DFT results

r²SCAN gives BaMgGa3 (I-4m2) a lattice parameter along the a axis of 4.544 Å and a lattice constant c of 11.46 Å.

As measured, NaF (Fm-3m) has a static permittivity of 5.1. HSE06+D3 predicts that villiaumite (sodium fluoride) has a static dielectric constant of 5.

r²SCAN+U gives MnGa₄O₈ (C2/m) (T/K = 600) a median group speed of heat-carrying modes in the direction of poorest heat conduction of 2.6 km s⁻¹ and a median phonon lifetime (heat-carrying modes, minimum-κ direction) of 8.7 ps.

r²SCAN gives IrGa (Pnma) a calculated energy gap of 0.0 eV.

r²SCAN+U gives MnInMoF6 (P-31c) (at 300 K) a heat-carrier mean free path (median) of 1.8 nm, a median group velocity of heat-carrying phonons of 1.4 km s⁻¹ and a median lifetime of heat-carrying phonons of 1.5 ps.

r²SCAN with HSE06's shift gives amorphous boron aluminum oxide (Al/(B+Al) = 0.43) (remark: a learned potential made the glass) a calculated Tauc band gap of 7.099 eV and a n at 633 nm of 1.568.

r²SCAN gives GaAl₇N₈ (Cm) a ratio of bulk modulus to shear modulus of 1.61, a longitudinal wave velocity of 10.2 km s⁻¹, a transverse speed of sound of 5.96 km s⁻¹, a Debye velocity of 6.61 km s⁻¹, a Debye temp. of 898 K and a minimum lattice thermal conductivity κ_min of 2.6 W/mK.

GGA-PBEsol predicts that YNiGe₂ (R-3m) has an incompressibility of 113 GPa.

r²SCAN+rVV10 predicts that Ba3SbP (Cmmm) has a 5p-projected electron count per Ba site in the occupied bands of 6.0, a DOS-weighted average of E − E_VBM over occupied Ba 5p states of -13.89 eV, a 5s-projected electron count per Sb site in the occupied bands of 1.8, a DOS-weighted average of E − E_VBM over occupied Sb 5s states of -8.13 eV, a 5p-projected electron count per Sb site in the occupied bands of 4.9 and a DOS-weighted average of E − E_VBM over occupied Sb 5p states of -1.34 eV.

r²SCAN predicts that Sr₂MgSe₃ (P-3m1) (constrained to the Sr₂MgS₃ lattice) has a calculated minimum direct band gap of 3.217 eV.

r²SCAN gives Ge₃Si₂C (Cm) (at p = 12 GPa) a maximum first-shell Ge–neighbour separation r_max of 2.365 Å and a ΔV/V0 of -9.013 %.

r²SCAN+U gives PbMn(SO4)2 (P43212) an electric field gradient Vzz at S of 0.69 ×10²¹ V/m², an asymmetry parameter η of the S EFG tensor of 0.66, an absolute value of the nuclear quadrupole coupling constant of sulfur of 1.15 MHz and a highest S NQR frequency of 0.617 MHz.

r²SCAN predicts that LuNi₄As₂ (P4₂/mnm) has an energy width ΔE of the hyperbolic window of 0.00 eV and an interband ε2 averaged over 800–2500 nm of 42.

r²SCAN gives Ga2Al2N3P (R3m) (-1% biaxial strain in the (0001) plane) a strain perpendicular to the (0001) plane of 0.430 %.

r²SCAN predicts that Ta2Fe3Ge (P63/mmc) has a modulus of the Fe atomic spin moment with SO coupling of 2.28 μB.

r²SCAN predicts that LaPt₂SnSi (P4/nmm) (remark: has imaginary modes; without LO-TO splitting) has an ω_max(Γ) of 366 cm^-1.

r²SCAN shifted to the HSE06 gap predicts that Ba₂Pu₂O₇ (Imma) has a refractive index along the a axis at 589 nm of 2.15, a refractive index nb at 589 nm of 2.19 and an index of refraction along c at a wavelength of 589 nm of 2.17.

perturbation theory (r²SCAN) gives sulvanite-type copper vanadium telluride (P-43m) (temperature: 900, bands: hse06, carriers: electrons, doping: 19) an electronic contribution to the dielectric constant as entered in AMSET of 10.1.

r²SCAN+rVV10 gives La₈Bi₃Te₄Se (R-3m) a ħω_p of 2.98 eV, a square root of the mean-square Fermi velocity of 4.80 ×10⁵ m/s, a resistivity–mean free path product (ρλ) of 28.3 ×10⁻¹⁶ Ω m², a minimum unscreened plasma frequency of 2.93 eV, a max. plasma freq. of 3.10 eV and a figure of merit ρλ along the optimal transport axis of 26.4 ×10⁻¹⁶ Ω m².

r²SCAN gives the (0001) surface of La2CF2 (P-3m1) (ending in F over La, from the bulk band edges) a valence band maximum below the vacuum level of 3.4 eV.

r²SCAN predicts that Ta2Co3Au2 (R-3m) has a C11 of 282 GPa, a C12 of 159 GPa, a C13 of 104 GPa, a C33 of 279 GPa, a C44 of 56.5 GPa and a C14 of 6.2 GPa.

r²SCAN gives the (001) surface plane of D0c Pt₃Al (half a layer of Pt termination above PtAl) an electron work function of 5.0 eV.

r²SCAN predicts that La₃Y₁₃O₂₄ (P1) has an electron effective mass in a direction tilted 16 degrees from the a axis of 0.63 mₑ, an effective electron mass at 22° to the [110] direction of 0.65 mₑ and an electron effective mass at 12° from c* of 0.67 mₑ.

r²SCAN gives Mg₃Pt₂Ga (Ibam) an average QTAIM atomic volume of Mg of 6.5 Å³, an average QTAIM atomic volume of Pt of 36.8 Å³ and an average QTAIM atomic volume of Ga of 14.4 Å³.